Simulation summary

Within r2SCAN+D4, lithium monoboride (R-3m) is found to have a G-modulus of 39 GPa and a Young's modulus E of 87 GPa. TiPd3Si8 (Pm-3m) was studied in r²SCAN, where its lowest zone-center optical phonon frequency (negative if imaginary) equals -121.1 cm^-1. Within r²SCAN, a (11-20) slab of demartinite (potassium hexafluorosilicate) (2 F termination above K2SiF2) is found to have an E_surf of 0.31 J m⁻². C6H4MoN6O8Zn2 (I-42m) was studied in r2SCAN+rVV10, where its mean Zn on-site force constant equals 174 N/m, its mean Mo on-site force constant equals 1005 N/m, its mean C on-site force constant equals 813 N/m, its mean O on-site force constant equals 336 N/m, its mean N on-site force constant equals 740 N/m and its mean H on-site force constant equals 231 N/m. Bi2CuSnSe5 (Cmc21) was studied in r2SCAN+rVV10, where its bulk modulus K equals 37 GPa. Within SevenNet-0 (machine-learned potential), SrMg2AgSi (I4mm) (remark: without LO-TO splitting) is found to have an ω_max(Γ) of 241 cm^-1. Sc2InGaN4 (Amm2) was studied in PET-OMat-S (machine-learned potential), where its volume per atom equals 14.3 A^3/atom. a-Si-La-Sc-Ta-O (cation ratio Si:La:Sc:Ta = 36:32:22:10) was studied in HSE06 (remark: a learned potential made the glass), where its calculated energy gap including band tails equals 5.592 eV. KTlCl4 (I41/a) (+4.5% (100) biaxial strain, out-of-plane dimension fixed) was studied in GW (G0W0 from PBE), where its calculated minimum vertical band gap equals 5.079 eV. Ba2CaAl2As4 (C2/m) was studied in r²SCAN, where its lowest zone-center optical phonon frequency (negative if imaginary) equals 53.25 cm^-1, its isotropic average of the lattice thermal conductivity tensor at 300 K equals 2.644 W/(m K) and its isotopically pure lattice thermal conductivity κ_pure at 300 K, averaged over x, y and z equals 2.655 W/(m K). Pd5CuSb (P4/mmm) was studied in r²SCAN, where its partial DOS of Pd 4d states at E_F per eV and Pd atom equals 0.40, its partial DOS of Cu 3d states at E_F per eV and Cu atom equals 0.36, its partial DOS of Sb 5s states at E_F per eV and Sb atom equals 0.096 and its partial DOS of Sb 5p states at E_F per eV and Sb atom equals 0.50. Within HSE06, C10H18O4 (P21/c) is found to have a calculated bandgap of 6.97 eV. NaTl3W2O8 (P-3m1) was studied in r²SCAN, where its E_hull equals 1 meV/atom, its atomization energy per atom equals 5.19 eV per atom, its D_calc equals 7.48 g cm⁻³ and its E_form (SOC) equals -1.858 eV per atom. C16H12N2O8Zn (Fdd2) was studied in r2SCAN+rVV10, where its E_hull equals 218 meV/atom, its atomization energy per atom equals 5.20 eV per atom and its D_calc equals 1.87 g cm⁻³. A random alloy of Co2Fe0.25Ta0.75Ga (Fm-3m) was studied in r²SCAN, where its volume per atom equals 12.6 A^3/atom. NaLiCu2F8 (I422) was studied in r2SCAN shifted to the HSE06 gap, where its refractive index n (λ → ∞) equals 1.66, its high-frequency dielectric constant ε_∞ equals 2.75, its n(589 nm) equals 1.70, its long-wavelength birefringence equals 0.148, its optical birefringence at 589 nm equals 0.166 and its constringence equals 20. Within r²SCAN, CaMgIn3 (I-4m2) is found to have an ε_1 at 633 nm of 0.33 and an imaginary permittivity ε″ at 633 nm of 31. ZrTiBr6 (P-1) was studied in r2SCAN+U+rVV10, where its enthalpy of formation equals -1.54 eV per atom. Within r2SCAN+rVV10, SnGeS2 (P21/c) is found to have a volume per atom of 22.8 A^3/atom. Within r²SCAN, Rh2Cu (P-3m1) is found to have a g(E_F) of 1.00 per eV per atom. MnCo2NiGa4 (R-3m) was studied in r²SCAN, where its enthalpy of formation equals -0.19 eV per atom. Holes in Sn3GeO5 (P21) was studied in HSE06 + spin-orbit coupling, where its largest ratio of power factor to scattering time at 300 K with a thermopower of at least 100 μV/K in magnitude equals 3.9 ×10¹⁰ W/(m K² s). KBiP2S6 (P21) was studied in r²SCAN, where its static relative permittivity equals 14.0. Within r²SCAN, SrSnF4 (P4/mmm) is found to have a Sr-site V_zz of -0.28 ×10²¹ V/m², a η_Q(Sr) of 0.00, a Sr quadrupolar coupling magnitude of 2.08 MHz, a highest Sr NQR frequency of 0.347 MHz, a Sn-site V_zz of 0.45 ×10²¹ V/m² and a η_Q(Sn) of 0.00. IrTa8Si16N32 (Amm2) was studied in r²SCAN, where its magnetization M equals 0.00 μ_B/atom. Mn3In2F8 (C2/m) was studied in r2SCAN+U+rVV10, where its calculated lowest direct bandgap equals 3.19 eV. Ta2Rh2GaSb (I-42d) was studied in r2SCAN + spin-orbit coupling (remark: The undoped crystal's own electrons and holes change the coefficient by 10 μV/K or more up to 10¹⁹ per cm³ at 900 K, and the second set's often at heavier doping and lower temperature too. Those values, of which some even have their sign reversed, hang on the gap, and on giving electrons and holes the same relaxation time. HSE06 gives these bands a gap of 1.27 eV), where its undoped thermopower S at 600 K with relaxation time inversely proportional to the DOS equals -647 uV/K and its undoped thermopower S at 900 K with relaxation time inversely proportional to the DOS equals -477 uV/K. Within HISS, the (010) surface of Hf3Se4 (C2/m) (8.9 Å film) (remark: doubtful: it includes the strain energy of another functional's geometry) is found to have an E_surf of 0.84 J m⁻². Experimentally, CsSmCdSe3 (Cmcm) has a = 4.3, b = 15.779, c = 11.201 Å (153 K, diffraction, on the paper's own axes). Within BEEF-vdW, CsSmCdSe3 (Cmcm) is found to have a unit cell dimension a of 4.392 Å, a cell length b of 16.425 Å and a c lattice constant of 11.427 Å. When TiCr2 (P63/mmc) is measured, the bulk modulus is 159 GPa (C14). C14 Laves phase TiCr2 was studied in BEEF-vdW, where its bulk modulus K equals 196 GPa. An I atom occupying an O site in a-Al2HfO5 (average over sites) was studied in HSE06 (remark: this method missed its lab check; a learned potential made the glass; only 2 of 6 sites gave a value), where its E_t − E_V, vertical transition 0 → -1 equals 5.92 eV and its vertical defect level below E_c, charge state 0 to -1 equals -0.23 eV. YCoHfN3 (C2/m) was studied in r²SCAN, where its enthalpy of formation equals -1.35 eV per atom.